{"compound": "FO₄SeY", "space_group": "No. 12", "system": "negative charge carriers (e⁻)", "method": "HSE06 with spin–orbit coupling", "thermopower S with 1e+18 carriers/cm³ at 600 K [μV/K]": -608, "thermopower S with 1e+19 carriers/cm³ at 600 K [μV/K]": -412, "thermopower S with 1e+20 carriers/cm³ at 600 K [μV/K]": -231, "thermopower S with 1e+21 carriers/cm³ at 600 K [μV/K]": -106}
{"compound": "Hf2AuIn", "space_group": "I4/mmm", "method": "SOGGA", "heat of formation [eV/atom]": -0.4}
{"compound": "CLYC (Cl₆Cs₂LiY)", "method": "r²SCAN+rVV10", "volume per atom [A^3/atom]": 28, "observed": "volume 28.82 Å³/atom (diffraction)"}
{"compound": "Al₂O₇Si₂", "space_group": "No. 12", "system": "aluminum antisite on the silicon site (Al_Si)", "method": "r²SCAN with HSE06 band edges", "remark": "The perfect crystal gains by a distortion that a defect or a carrier set off in another calculation, so it is probably unstable at 0 K, and these numbers are for the undistorted form", "trap level E_t − E_v (0/-1) [eV]": 1.98, "trap depth E_c − E_t (0/-1) [eV]": 5.32}
{"compound": "Al₆Ca₃Ga₅", "space_group": "No. 59", "method": "DFT-r2SCAN", "unscreened plasma frequency [eV]": 3.82, "root-mean-square Fermi velocity [×10⁵ m/s]": 6.50, "electrical resistivity times electron MFP [×10⁻¹⁶ Ω m²]": 23.9, "plasma frequency along the direction where it is lowest [eV]": 1.81, "maximum plasma frequency [eV]": 4.51, "ρλ along the most favorable axis [×10⁻¹⁶ Ω m²]": 17.0}
{"compound": "amorphous Se₀.₄₂Ge₀.₃₈As₀.₁Si₀.₁", "method": "a learned potential", "density (d) [g/cm3]": 4.368, "atomic density [atoms/nm³]": 37.016, "mean coordination number (MCN)": 3.072}
{"compound": "CFSr", "space_group": "No. 12", "method": "DFT-r2SCAN", "r.m.s. amplitude of vibration of fluorine parallel to the a axis at 298 K [angstrom]": 0.114, "b-axis RMS displacement of F at 298 K [angstrom]": 0.113, "rms vibrational amplitude of fluorine in the c direction at 298 K [angstrom]": 0.111}
{"compound": "Ag₃Ge₄Te₈", "space_group": "No. 12", "method": "r²SCAN+rVV10", "Ag 4d electron count per atom (filled states)": 9.8, "band center ε_4d − E_F of occupied Ag states [eV]": -4.66, "Ge 4s electron count per atom (filled states)": 1.7, "band center ε_4s − E_F of occupied Ge states [eV]": -7.90, "Ge 4p electron count per atom (filled states)": 2.3, "Te 5s electron count per atom (filled states)": 1.8}
{"compound": "layered perovskite O₄Sr₂Ti", "method": "HSE06 with spin-orbit coupling", "HSE06 topologically non-trivial gap [eV]": 0.00}
{"compound": "copper(100) [Fm3̄m]/K₃OI(100) [Pm3̄m] stack, fit 2", "method": "r²SCAN+rVV10", "smallest cross-interface atomic separation [angstrom]": 1.95, "interfacial dipole [eV]": 3.43}
{"compound": "half-Heusler AsIrZr", "method": "DFT-r2SCAN", "C11 [GPa]": 246, "C12 [GPa]": 132, "C44 [GPa]": 76.0}
{"compound": "F₆PtZn", "space_group": "No. 163", "method": "r²SCAN shifted to the HSE06 gap", "n_o(589 nm)": 1.75, "refractive index at 589 nm for light polarized along c": 1.77}
{"compound": "Cl₆LiNa₂Rh", "space_group": "No. 146", "method": "r²SCAN shifted to the HSE06 gap", "n_o(589 nm)": 1.83, "refractive index at 589 nm for light polarized along c": 1.80}
{"compound": "Cu₂Zr", "space_group": "No. 191", "method": "DFT-r2SCAN", "G-modulus [GPa]": 53.8, "Young's modulus of elasticity [GPa]": 142, "Poisson's ratio": 0.32, "crystal density [g/cm3]": 7.99, "bulk modulus B [GPa]": 128, "universal elastic anisotropy (A_U)": 0.16}
{"compound": "Ag₄Se₄Sn", "space_group": "No. 63", "method": "r²SCAN+rVV10", "crystal density [g/cm3]": 6.35}
{"compound": "PbFCl-type BiBrO", "system": "at 300 kelvin", "method": "r²SCAN+rVV10", "phononic part of the thermal conductivity for heat flow along the crystallographic a axis [W/m-K]": 4.9, "phonon thermal conductivity along b [W/m-K]": 4.9, "lattice thermal conductivity along the c axis [W/m-K]": 0.96}